tetragonal BaGa₂Al₂ in P4/nmm, no. 129 | DFT-r2SCAN | electrons per atom (filled shells, Ba 5p) 5.9 | band centre from the Fermi level (filled shells, Ba 5p) -13.67 eV | electrons per atom (filled shells, Ga 4s) 1.1 | band centre from the Fermi level (filled shells, Ga 4s) -6.53 eV | electrons per atom (filled shells, Ga 4p) 2.5 | band centre from the Fermi level (filled shells, Ga 4p) -2.91 eV
K3NaTl4Br8 in R-3m | r2SCAN+rVV10 | nearest neighbours (Na–Br) 3.10 Å | nearest neighbours (K–Br) 3.22 Å | nearest neighbours (Tl–Br) 3.29 Å
trigonal AgIn₂Sn in P3̄m1, no. 164 | DFT-r2SCAN | interband ε2 (3 eV) 5.8 | interband ε2 (5 eV) 2.8
cubic Mg₃ZnTe₄ in P4̄3m, no. 215 | r2SCAN and r2SCAN+rVV10 | electronic permittivity 5.57 | ionic permittivity 2.40 | refractive index 2.36 | birefringence 0.000 | reflectance below the gap 0.164 | electronic polarisability 36.9 Å³ per formula unit
hexagonal Y₃Ni₂In₃ in P6̄2m, no. 189 | DFT-r2SCAN | field gradient Vzz (Y) 4.17 ×10²¹ V/m² | field gradient's asymmetry (Y) 0.16 | field gradient Vzz (Ni) 6.15 ×10²¹ V/m² | field gradient's asymmetry (Ni) 0.00 | quadrupole coupling size (Ni) 24.1 MHz | highest NQR line (Ni) 12.0 MHz
rhombohedral CuMg₂IrO₆ in R3, no. 146 | DFT-r2SCAN | volume 10.3 Å³/atom
orthorhombic CZSiS (Cu₂ZnSiS₄) in Pmn2₁, no. 31 | perturbation theory (r2SCAN) | electronic permittivity, as AMSET was given it 6.7
hexagonal TiPt₃ in P6₃/mmc, no. 194 | DFT-r2SCAN | nearest neighbours (Ti–Pt) 2.76 Å
In2CrWO8 in Cmmm | r2SCAN+U shifted to the HSE06 gap | calculated onset above band gap 0.69 eV | onset of direct absorption at 10 per μm 3.26 eV | direct absorption at 589 nm 0.00 per μm | efficiency of an ideal solar cell 0.5 μm thick by direct absorption 5.5 %
Pb4SeBr6 in Imm2 | r2SCAN+rVV10 | mean Bader basin volume (Pb) 25.4 Å³ | mean Bader basin volume (Se) 34.6 Å³ | mean Bader basin volume (Br) 33.3 Å³
Ca2Au2Zn in Immm | DFT-r2SCAN | field gradient Vzz (Ca) -1.11 ×10²¹ V/m² | field gradient's asymmetry (Ca) 0.47 | quadrupole coupling size (Ca) 1.09 MHz | highest NQR line (Ca) 0.228 MHz | field gradient Vzz (Zn) 6.67 ×10²¹ V/m² | field gradient's asymmetry (Zn) 0.09
hexagonal WMoTe₂Se₂ in P6̄m2, no. 187 | r2SCAN+rVV10 and r2SCAN | mean longitudinal polar phonon 31 meV
monoclinic Ba₂ZnO₃ in C2/c, no. 15, Ru_{Zn} defect, 1 out of 4 | mTASK (remark: doubtful: a missing or small moment may come from starting with too little spin, or none) | net spin moment of the cell 2 μB | largest spin moment on one atom 1.537 μB
monoclinic Ba₃Al₂S₆ in C2/c, no. 15, electrons in the conduction band | r2SCAN with spin–orbit coupling | Seebeck coefficient at 600 K (doping 1e+18 per cm³) -685 μV/K | Seebeck coefficient at 600 K (doping 1e+19 per cm³) -487 μV/K | Seebeck coefficient at 600 K (doping 1e+20 per cm³) -290 μV/K | Seebeck coefficient at 600 K (doping 1e+21 per cm³) -109 μV/K
rhombohedral Mg₂Cd₃Se₃Te₂ in R3m, no. 160 | r2SCAN+SOC | mean electron effective mass 0.13 m_e
RuGa/c-BN(110) Schottky junction | DFT-r2SCAN | interface energy 3.57 J/m²
Tl2HgCl8 in C2/m | r2SCAN+rVV10 | bulk modulus 16 GPa
tetragonal hafnium silicon selenide (HfSiSe) in P4/nmm, no. 129, under biaxial strain of +1% in the (100) plane | DFT-r2SCAN | volume 18.3 Å³/atom; vs measured: unstrained HfSiSe (P4/nmm): volume 18.27 Å³/atom (diffraction)
orthorhombic PtSnSe in Pca2₁, no. 29 | DFT-r2SCAN | rms displacement along one axis at 0 K (Pt) 0.029 Å | rms displacement along one axis at 0 K (Sn) 0.034 Å | rms displacement along one axis at 0 K (Se) 0.037 Å
cubic Mg₁₂Zn₃TcTe₁₆ in I4̄3m, no. 217 | r2SCANh (remark: the magnetic order is undecided) | largest atomic moment 3.66 μB | magnetisation 0.06 T
orthorhombic BaLaCuSi₃ in Fmmm, no. 69 | DFT-r2SCAN | elastic constant (C44) 46.3 GPa | elastic constant (C55) 61.8 GPa | elastic constant (C66) 54.7 GPa
orthorhombic Ti₆SiN₄ in Cmcm, no. 63 | linear response in r2SCAN | electron-phonon coupling λ 0.56
chalcopyrite cadmium germanium diphosphide in I4̄2d, no. 122 | DFT-r2SCAN | percent change of axes for 1 percent of volume (a) 0.31 | percent change of axes for 1 percent of volume (c) 0.37
cubic Sr₄CuRu₃O₁₂ in Im3̄m, no. 229 | DFT-r2SCAN | volume 12.2 Å³/atom